{"compound": "orthorhombic Ca2CdAsSb", "space_group": "#36", "method": "PET-OMat-S (machine-learned potential)", "remark": "without LO-TO splitting", "highest optical phonon frequency at Γ [cm^-1]": 208}
{"compound": "monoclinic Ti2TaNbC3", "space_group": "#8", "system": "(1+1) SL", "method": "DFT-LDA", "DOS near E_F (about ±0.4 eV) [states/eV per atom]": 0.389}
{"compound": "wurtzite AlN", "space_group": "P63mc", "system": "Ti on Al's site", "method": "PBE0", "ε(0/+1) − E_v [eV]": 3.93, "acceptor ionization energy (−1/0) [eV]": 5.33}
{"compound": "rhombohedral NiFeO3", "space_group": "#146", "method": "HSE06 hybrid DFT", "optical dielectric constant": 9.72, "n": 3.12, "birefringence δ": 0.146, "electronic zero-frequency reflectivity R(0)": 0.264, "high-frequency polarizability α_∞ [Å³ per formula unit]": 8.60}
{"compound": "amorphous Ta44Al36Hf13Si7 oxide", "method": "r2SCAN+rVV10", "remark": "a learned potential made the glass; this method failed its lab check; its conductivities tend to be low", "κ at 300 K in the Allen-Feldman model [W m-1 K-1]": 0.715, "thermal diffusivity κ/(ρc) at 300 K [mm²/s]": 0.324}
{"compound": "TlCaGaO4", "space_group": "Cmcm", "method": "r2SCAN meta-GGA", "electron band mass [mₑ]": 0.28}
{"compound": "BaCdGeS4", "space_group": "Fdd2", "method": "r2SCAN+rVV10", "density ρ [g/cm³]": 4.06, "energy relative to competing phases [meV/atom]": -18, "crystal binding energy relative to isolated atoms [eV per atom]": 4.05, "measured": "density 4.056 g/cm³ (orthorhombic, X-ray density)"}
{"compound": "trigonal TlMnScF6", "space_group": "#149", "method": "r2SCAN+U", "local magnetic moment on Mn [μB]": 4.28}
{"compound": "rhombohedral Sc2Mn2Zn15", "space_group": "#166", "method": "r2SCAN meta-GGA", "Sc 3d orbital occupancy per atom": 2.3, "DOS-weighted average of E − E_F over occupied Sc 3d states [eV]": -1.53, "Mn 3d orbital occupancy per atom": 5.7, "DOS-weighted average of E − E_F over occupied Mn 3d states [eV]": -3.32, "Zn 3d orbital occupancy per atom": 10, "DOS-weighted average of E − E_F over occupied Zn 3d states [eV]": -7.80}
{"compound": "monoclinic Zr4V2In3C3", "space_group": "#15", "method": "r2SCAN meta-GGA", "density of states at the Fermi level [per eV per atom]": 0.42}
{"compound": "tephroite (dimanganese silicate)", "method": "r2SCAN+U", "net magnetic moment μ [μ_B/atom]": 0.0}
{"compound": "orthorhombic LiLa4AgO8", "space_group": "#65", "method": "r2SCAN meta-GGA", "computed minimum direct energy gap [eV]": 1.35}
{"compound": "orthorhombic BaPdS2", "space_group": "#63", "system": "point defect Ba_Pd, at the chemical potential limit most favorable to the defect", "method": "r2SCAN+rVV10 with HSE06 band edges", "defect formation energy with E_F halfway between the VBM and CBM [eV]": 2.10}
{"compound": "trigonal TlHoGeCl6", "space_group": "#149", "method": "HSE06 hybrid DFT", "remark": "4f levels left out", "computed minimum direct energy gap [eV]": 4.79, "computed band gap in the presence of spin-orbit coupling [eV]": 4.39, "computed smallest same-k valence-to-conduction gap with SOC [eV]": 4.64}
{"compound": "rhombohedral PbZnF6", "space_group": "#148", "system": "n-type carriers", "method": "r2SCAN with spin–orbit coupling", "Seebeck coefficient S at T = 300 K and doping concentration 1e+18 cm⁻³ [μV K⁻¹]": -439, "Seebeck coefficient S at T = 300 K and doping concentration 1e+19 cm⁻³ [μV K⁻¹]": -246, "Seebeck coefficient S at T = 300 K and doping concentration 1e+20 cm⁻³ [μV K⁻¹]": -88, "Seebeck coefficient S at T = 300 K and doping concentration 1e+21 cm⁻³ [μV K⁻¹]": -21}
{"compound": "orthorhombic La2Co3", "space_group": "#64", "method": "r2SCAN meta-GGA", "largest atom-resolved magnetic moment [μB]": 1.64, "net magnetization [T]": 0.00, "modulus of the electron spin polarization P(E_F) [%]": 0.00, "energetic preference for ferromagnetism over the lowest-lying alternative ordering [meV per magnetic atom]": -33, "measured": "ordered moment 0.35 μB (powder, for Co, neutron diffraction)"}
{"compound": "K4HgBi2", "space_group": "R-3m", "method": "r2SCAN+rVV10 shifted to the HSE06 gap", "computed onset energy in excess of the band gap E_g [eV]": 0.53, "direct absorption onset at α = 10 μm⁻¹ [eV]": 2.08, "coefficient of direct absorption for 589 nm light [per μm]": 12, "ideal solar cell efficiency for a 0.5 μm thick absorber with direct absorption only [%]": 20.3}
{"compound": "Sc1.8Y0.2Si2O7", "space_group": "#12", "system": "statistically disordered mixed crystal", "method": "r2SCAN meta-GGA", "remark": "The cell didn't keep the structure that is given, since the atoms of one kind of site moved 0.09 Å together, so its values are those of a distorted form", "average Y–O bond length [angstrom]": 2.25, "average Sc–O bond length [angstrom]": 2.13}
{"compound": "tetragonal Ca4ClF3At4", "space_group": "#121", "method": "HSE06+BSE", "index of refraction at 589 nm (excitons included)": 2.295}
{"compound": "Hf7TiO16", "space_group": "P-1", "method": "HSE06 hybrid DFT", "computed band gap in the presence of spin-orbit coupling [eV]": 4.57}
{"compound": "rhombohedral Sr2RhRuO6", "space_group": "#148", "method": "r2SCAN meta-GGA", "net magnetic moment μ [μ_B/atom]": 0.3}
{"compound": "hexagonal sodium indate", "space_group": "#194", "system": "at the lattice parameters of NaYO2", "method": "r2SCAN meta-GGA", "remark": "doubtful: two programs disagree under PBEsol", "n_e − n_o": -0.276}
{"compound": "tetragonal Sc2ZrAlN", "space_group": "#123", "method": "r2SCAN meta-GGA", "Sc 3d orbital occupancy per atom": 1.8, "DOS-weighted average of E − E_F over occupied Sc 3d states [eV]": -2.32, "Zr 4d orbital occupancy per atom": 2.9, "DOS-weighted average of E − E_F over occupied Zr 4d states [eV]": -2.38, "Al 3p orbital occupancy per atom": 2.6, "DOS-weighted average of E − E_F over occupied Al 3p states [eV]": -2.22}
{"compound": "Pb2As3O6Br", "space_group": "P21/m", "system": "(001) surface, ending in Br over As, from the bulk band edges", "method": "HSE06 hybrid DFT", "surface electron affinity (EA) [eV]": 2.5}
{"compound": "monoclinic La2PdSiO6", "space_group": "#14", "method": "r2SCAN+rVV10", "formation energy from the elements [eV per atom]": -3.0}
{"compound": "rhombohedral RbK3Tl4Br8", "space_group": "#166", "method": "r2SCAN+rVV10", "Tl 6p orbital occupancy per atom": 0.8, "Br 4p orbital occupancy per atom": 5.6, "centre of gravity of the occupied Br 4p states with respect to the top of the valence band [eV]": -1.40}
{"compound": "tetragonal Tb2RuOsP2O2", "space_group": "#115", "method": "r2SCAN meta-GGA", "d_NN(Tb–O) [angstrom]": 2.26, "d_NN(Os–P) [angstrom]": 2.32, "d_NN(Ru–P) [angstrom]": 2.32}
{"compound": "ScZrP2", "space_group": "P4/mmm", "method": "r2SCAN meta-GGA", "ρ_0λ within the basal plane [10⁻¹⁶ Ω m²]": 14.59, "ρλ product along [001] [10⁻¹⁶ Ω m²]": 13.17}
{"compound": "Ba2PdAg3Sn4", "space_group": "P-4m2", "method": "r2SCAN meta-GGA", "Sn 5s orbital occupancy per atom": 1.6, "DOS-weighted average of E − E_F over occupied Sn 5s states [eV]": -7.23, "Sn 5p orbital occupancy per atom": 3.2, "DOS-weighted average of E − E_F over occupied Sn 5p states [eV]": -2.35}
{"compound": "orthorhombic Al2B3N4P", "space_group": "#44", "method": "PET-OMAD-S (machine-learned potential)", "VRH shear modulus G [GPa]": 157.6, "polycrystalline Young's modulus (Hill) [GPa]": 384.6, "ν_H": 0.220, "calculated Vickers hardness (empirical relation) [GPa]": 23.80, "polycrystalline longitudinal sound velocity [km/s]": 11.54, "v_t (polycrystal) [km/s]": 6.916}
{"compound": "tetragonal Y2VO4(AsO4)", "space_group": "#119", "method": "r2SCAN meta-GGA", "hull distance [meV/atom]": 0.0, "crystal binding energy relative to isolated atoms [eV per atom]": 6.17, "density ρ [g/cm³]": 4.52}
{"compound": "orthorhombic MnFe3B2", "space_group": "#59", "method": "r2SCAN meta-GGA", "computed energy band gap [eV]": 0.0}